Calculated properties

B1 RbBr by rVV10 => P-wave velocity 2.76 km s⁻¹, shear wave velocity 1.47 km s⁻¹, T<sub>Debye</sub> 131 K [experiment: longitudinal speed of sound 2.59 km/s (at 298 K), transverse speed of sound 1.387 km/s (rock salt, single crystal, 295 K, Hill average of single-crystal constants, ultrasonic pulse), Debye temperature 130 K (calorimetric, fit at T near theta/2)]
a-Si-Y-B-O-N (cation ratio Si:Y:B = 45:35:20, N/(N+O) = 0.2) by r²SCAN+rVV10 (remark: a learned potential made the glass) => compressional wave velocity 5.82 km s⁻¹, shear wave velocity 3.08 km s⁻¹
hcp Cd by rVV10 => P-wave velocity 2.50 km s⁻¹, shear wave velocity 0.981 km s⁻¹, T<sub>Debye</sub> 115 K [experiment: longitudinal speed of sound 2.78 km/s (plate (bulk) velocity), transverse speed of sound 1500 m/s (from measured elastic properties), Debye temperature 165 K (calorimetric, high-temperature value, T > theta/5)]
CaF2-type CoSi<sub>2</sub> by AM05 => P-wave velocity 7.69 km s⁻¹, shear wave velocity 3.88 km s⁻¹, T<sub>Debye</sub> 556 K [experiment: Debye temperature 520 K (calorimetric, low-temperature specific heat)]